Computed values

* ordered Hg<sub>0.25</sub>Zn<sub>0.75</sub>S<sub>0.75</sub>Te<sub>0.25</sub> (space group R3m, #160), ε<sub>biax</sub> = +1.6% in the (0001) plane: PET-MAD-S 1.6 (machine-learned potential) volume per atom 23.5 Å^3/atom
* disodium pentasulfide (space group C2/m, #12): r2SCAN volume per atom 21.0 Å^3/atom; vs measured: Na2S5 (Pnma): volume = 23.19 Å³/atom (diffraction)
* La<sub>3</sub>TeO<sub>7</sub> (space group Cmcm, #63): r2SCAN volume per atom 15.7 Å^3/atom
* Rb<sub>3</sub>AlO<sub>3</sub> (space group C2/m, #12): r2SCAN volume per atom 19.4 Å^3/atom